Calculations on Zr2HfN (space group P63/mmc, no. 194) with hybrid DFT (HSE06) yield a formation energy from the elements of -0.9 eV per atom.
Calculations on HfZr2B6 (space group P6/mmm, no. 191) with DFT (r2SCAN) yield an absorption cross section per particle volume (C_abs/V) for a small sphere immersed in water, 400 to 700 nm of 14 μm²/μm³ and an absorption cross section per particle volume (C_abs/V) for a small sphere immersed in water, 700 to 1350 nm of 4.7 μm²/μm³.
With r2SCAN+rVV10 and r2SCAN, we obtain for CsYCdSe3 (space group Cmcm) a hole–LO-phonon Fröhlich coupling αh of 2.38, an Eb (hole polaron) of 52 meV, a h⁺ polaron eff. mass of 1.2 m0 and an average LO phonon energy of 22 meV.
Calculations on La4Ni3O10 (space group Cmce) with DFT-PBE yield a volume of 12 A^3/atom. As measured, it has a volume of 12.16 Å³/atom (diffraction).
Calculations on scheelite-type AgTcO4 with DFT-PBEsol (remark: doubtful: the pseudopotential, basis or grid may have caused an error) yield a ⟨dNN⟩ of 1.844 Å, a lattice parameter along the a axis of 5.258 Å and a Tc-site bond length averaged over the 4 nearest neighbours of 1.726 Å. In experiments on it, a = 5.319, c = 11.875 Å (scheelite, X-ray diffraction).
Calculations on neutral Ga on the Sb site (site 6 of 6) in Ga2Al2AsSb3 (space group Cm, no. 8) (supercell of 48 atoms) with DFT (LDA) yield a calculated energy gap between occupied and unoccupied states of 0.000 eV.
With r2SCAN+rVV10 with HSE06 band edges, we obtain for the P63/mmc Ta4AlC3 (0001)/Pmn21 Cu2MgSiS4 (010) interface (remark: this method failed a lab check: a barrier's change between two metals on one substrate) a φBn of 1.45 eV and a φBp of 1.66 eV.
With DFT (r2SCAN), we obtain for ScP (space group Fm-3m) (on the lattice of GaP) an incompressibility of 156 GPa.